Computed values

When BC2N (phase not stated) is measured, the band gap is 2.0 eV. r2SCANh gives BC2N (R3m) a calculated band gap of 3.9 eV. r2SCAN+rVV10 predicts that cubic Lu₂ZnS₄ (Fd-3m) has a formation energy from the elements of -1.9 eV per atom. r2SCAN+rVV10 gives TlAuF4 (I4/mcm) a density of 7.48 g/cc, a formation energy with respect to competing phases of 83 meV per atom and an E_coh of 3.17 eV per atom. GFN1-xTB (tight binding) gives orthorhombic W₆Mo (Fmmm) a cell volume per atom of 17 Å3/atom. PBE+U gives triclinic NaMnAsPO₇ (P1) a cell volume per atom of 12 Å3/atom. When MgSiO3 (R-3) is measured, the shear modulus is 132 GPa (single crystal, Brillouin spectroscopy at room conditions). When MgSiO3 (phase not stated) is measured, the Young's modulus is 90 GPa (ceramic). r2SCAN predicts that akimotoite (MgSiO₃) (R-3) has a shear modulus of 134 GPa and a Young's modulus E of 333 GPa. r2SCAN gives hexagonal TiTaFe₃Al (P6₃mc) a density of 8.68 g/cc, an E_coh of 5.31 eV per atom and a DOS at the Fermi level of 0.392 per eV per atom. r2SCAN gives ScYGaN3 (P3m1) (on the lattice of ScInGaN3) a me* of 0.36 m₀.